According to r2SCAN, GaAu4Mg3 (P4/mmm) has a formation energy per atom of -0.5 eV per atom.
At the r2SCANh level, Ta3O7F (Cmmm) shows a formation energy per atom of -3.1 eV per atom.
At the r2SCAN level, Ti6GaGe (P-6m2) shows a plasma energy ħω_p of 2.42 eV, an rms Fermi velocity ⟨v_F²⟩^(1/2) of 2.54 ×10⁵ m/s, an electrical resistivity times electron MFP of 23.3 ×10⁻¹⁶ Ω m², a minimum plasma frequency of 2.17 eV, a largest principal value of ω_p of 2.84 eV and a resistivity × MFP along the best axis of 16.7 ×10⁻¹⁶ Ω m².
According to HSE06, CrCuRbF6 (C2) has a size of the largest magnetic moment inside any chromium atomic sphere of 2.40 Bohr magnetons and a size of the largest magnetic moment inside any copper atomic sphere of 0.83 Bohr magnetons.
At the r2SCAN level, Hf2Si (I4/mcm) shows a linear thermal expansion coefficient α_a at 300 K of 5.3 10⁻⁶/K, an α_b (300 K) of 5.3 10⁻⁶/K and a linear thermal expansion coefficient along the c axis at 300 K of 10.1 10⁻⁶/K.
According to r2SCAN+rVV10, LuRh2 (110) [Fd-3m] on a V (110) [Im-3m] substrate has a work of separation W_sep of 4.91 J m⁻², a shortest nearest-neighbour distance across the interface of 2.35 angstrom and a Φ(LuRh2) − Φ(V) of -0.64 eV.
According to r2SCAN+U+rVV10, WH2Br6 (C2/c) has a distance between the nearest hydrogen and bromine atoms of 1.44 angstrom and a distance between the nearest tungsten and bromine atoms of 2.44 angstrom.
At the r2SCAN+rVV10 level, Cu3TaSe4 (100) [P-43m] on a Pb2ZrTiO6 (110) [I4mm] [perovskite (100)] substrate shows a shortest nearest-neighbour distance across the interface of 1.87 angstrom.
According to HSE06, AlAgTeSe (Cc) has a calculated VBM–CBM gap of 2.1 eV.
According to PET-OMAD-S (machine-learned potential), Mg3BN3 (P4/mmm) (at 5 GPa) has a Hill shear modulus of 66.12 GPa, a polycrystalline Young's modulus (Hill) of 170.1 GPa, an elastic stiffness constant C11 of 293.5 GPa, an elastic stiffness constant C12 of 53.31 GPa, an elastic stiffness constant C13 of 61.81 GPa and an elastic stiffness constant C33 of 256.7 GPa.
According to r2SCAN, Ni2LuSi2 (I4/mmm) has an average QTAIM atomic volume of Lu of 13.8 Å3, an average QTAIM atomic volume of Ni of 13.7 Å3 and an average QTAIM atomic volume of Si of 15.1 Å3.
According to PBEsol, SnBaO3 (Cmcm) has a volume per atom of 14 Å³/atom. In experiments on SnBaO3 (Pm-3m), the volume is 13.87 Å³/atom (diffraction).
According to GAM, Zn2Al10Ga3P6As9 (P1) (close dopant pair) (remark: doubtful: it includes the strain energy of another functional's geometry) has a pair interaction energy (negative = attractive) of 0.024 eV.
At the r2SCAN level, Cu2Rh (Cm) shows a g(E_F) of 0.53 per eV per atom.
According to HSE06, MgGeV2O8 (P-4) has a calculated VBM–CBM gap of 5.4 eV.
According to r2SCAN, 57.1SiO2–14.3Al2O3–28.6BaO glass (mol%) (remark: a learned potential made the glass) has a total dielectric constant (electronic + ionic) of 7.508.
According to HSE06 + spin-orbit coupling, valence-band holes in WBa3O6 (C2/m) has a maximum S²σ/τ at 300 K of 6.2 ×10¹⁰ W/(m K² s), a maximum S²σ/τ at 600 K of 18 ×10¹⁰ W/(m K² s) and a maximum S²σ/τ at 900 K of 26 ×10¹⁰ W/(m K² s).
At the r2SCAN level, Cr2LaSi2C (P4/mmm) shows a maximum local spin magnetic moment μ_spin within a sphere of 1.54 Bohr magnetons and an energy change from the most favourable altermagnetic order to the most favourable competing order of -163 meV per magnetic atom.
According to GW (G₀W₀@HSE06), SnIn2CdAs4 (I-42m) has a calculated VBM–CBM gap of 0.4 eV.
According to r2SCAN, CoHf2 (Pnma) has an imaginary part of the interband dielectric function at 0.5 eV of 45, an imaginary part of the interband dielectric function at 0.75 eV of 27, an imaginary part of the interband dielectric function at 1 eV of 21, an imaginary part of the interband dielectric function at 1.25 eV of 23, an imaginary part of the interband dielectric function at 1.5 eV of 27 and an imaginary part of the interband dielectric function at 2 eV of 21.
According to r2SCAN + spin-orbit coupling, valence-band holes in BeHg3Se4 (I-42m) (remark: The undoped crystal's own electrons and holes change the coefficient by 10 μV/K or more up to 10¹⁹ per cm³ at 600 K and up to 10¹⁹ at 900 K, and the second set's often at heavier doping and lower temperature too. Those values, of which some even have their sign reversed, hang on the gap, and on giving electrons and holes the same relaxation time. r2SCAN usually makes a gap too narrow. HSE06 gives these bands a gap of 0.71 eV) has a Seebeck coefficient at 600 K and a carrier concentration of 1e+18 cm⁻³ of -70 uV/K, a Seebeck coefficient at 600 K and a carrier concentration of 1e+19 cm⁻³ of 366 uV/K, a Seebeck coefficient at 600 K and a carrier concentration of 1e+20 cm⁻³ of 228 uV/K and a Seebeck coefficient at 600 K and a carrier concentration of 1e+21 cm⁻³ of 103 uV/K.
At the a learned potential level, amorphous Si93Al7 oxynitride with 6% N shows a ρ of 2.287 g/cm³, a number of atoms per unit volume of 68.676 atoms/nm³ and a mean cation coordination number of 3.992.
According to MACE-MPA-0 (machine-learned potential), Zn2HgMg2S5 (I-4m2) (at 1.5 GPa) has a volume per atom of 22 Å³/atom.
According to HSE06 + spin-orbit coupling, valence-band holes in AlAuS2 (P63/mmc) has a Seebeck coefficient at 900 K and a carrier concentration of 1e+18 cm⁻³ of 796 uV/K, a Seebeck coefficient at 900 K and a carrier concentration of 1e+19 cm⁻³ of 598 uV/K, a Seebeck coefficient at 900 K and a carrier concentration of 1e+20 cm⁻³ of 401 uV/K and a Seebeck coefficient at 900 K and a carrier concentration of 1e+21 cm⁻³ of 218 uV/K.